Task: estimate the GGA-PBEsol result for Cd3 Hg2 Se3 Te2 (Cm).
Answer: volume 30.6 Å³/atom

Q: What does r²SCAN+rVV10 give for ZrRuP2 (C2/m)?
A: The volume is 15.7 Å³/atom.

Task: estimate the PET-MAD-S 1.6 (machine-learned potential) result for Al1 In1 O6 Y2 (Cm) (ε_biax = -3% in the (100) plane).
Answer: volume 12.4 Å³/atom

Q: What does GGA-PBEsol give for DyTlSe2 (R-3m)?
A: The volume is 27.7 Å³/atom.

Task: estimate the r²SCAN result for Ga1 Ge1 Ir1 Ni1 Sr1 (P4/nmm).
Answer: volume 18.2 Å³/atom

Task: estimate the r²SCAN result for Ba1 F1 Ga1 O4 Sr2 (I4/mcm).
Answer: volume 15.1 Å³/atom

Q: What does r²SCAN give for Hf5 N10 Sr2 Th3 (C2/m)?
A: The volume is 14.1 Å³/atom.

Task: estimate the BLYP result for As2 B5 P1 Sb2 (Imm2).
Answer: volume 16.2 Å³/atom

Task: estimate the r²SCAN result for Ag1 Au1 Hf1 Zn1 (F-43m).
Answer: volume 17.3 Å³/atom

Q: What does r²SCAN+rVV10 give for C14H12N4O5 (P-1)?
A: The volume is 9.6 Å³/atom.

Q: What does r²SCAN give for Co1 Cu1 La2 (Amm2)?
A: The volume is 24.0 Å³/atom.

Q: What does GGA-PBEsol give for Sb4 Sn1 Tl2 Zn1 (I-42m)?
A: The volume is 33.8 Å³/atom.

Task: estimate the GGA-PBEsol result for C1 Ge4 Sn3 (P3m1).
Answer: volume 23.8 Å³/atom

Q: What does GGA-PBEsol give for α-Ti (P63/mmc)?
A: The volume is 16.7 Å³/atom.
Experiment gives it a volume of 17.64 Å³/atom (diffraction).

Q: What does r²SCAN give for Mg1 P2 Pt7 Sb2 (I4/mmm)?
A: The volume is 18.3 Å³/atom.

Task: estimate the r²SCAN result for B2 Ta3 (P4/mbm).
Answer: volume 12.6 Å³/atom

Q: What does PET-MAD-S 1.6 (machine-learned potential) give for Hf2 Ru3 Zr1 (P4/mmm)?
A: The volume is 17.2 Å³/atom.

Task: estimate the GGA-PBEsol result for K2Li2TiS4 (C222).
Answer: volume 23.4 Å³/atom

Q: What does r²SCAN give for B2 O7 Si2 (Pmn21)?
A: The volume is 11.2 Å³/atom.

Q: What does r²SCAN give for Pd5Se2 (C2/c)?
A: The volume is 16.4 Å³/atom.

Q: What does r²SCAN+U give for VH2P3O10 (P21/c)?
A: The volume is 11.7 Å³/atom.
Experiment gives VH2P3O10 (P21/c) a volume of 11.56 Å³/atom (diffraction).

Task: estimate the r²SCAN+U+rVV10 result for O5 V2 (Pnma).
Answer: volume 12.2 Å³/atom
Experiment gives O5 V2 (Pmmn) a volume of 12.91 Å³/atom (diffraction).

Q: What does r²SCAN+rVV10 give for Cl1 La4 Ru2 (R-3m)?
A: The volume is 29.2 Å³/atom.

Task: estimate the r²SCAN result for Ga2Al2NAs3 (P-4m2) (+0.75% biaxial strain in the (001) plane).
Answer: volume 19.6 Å³/atom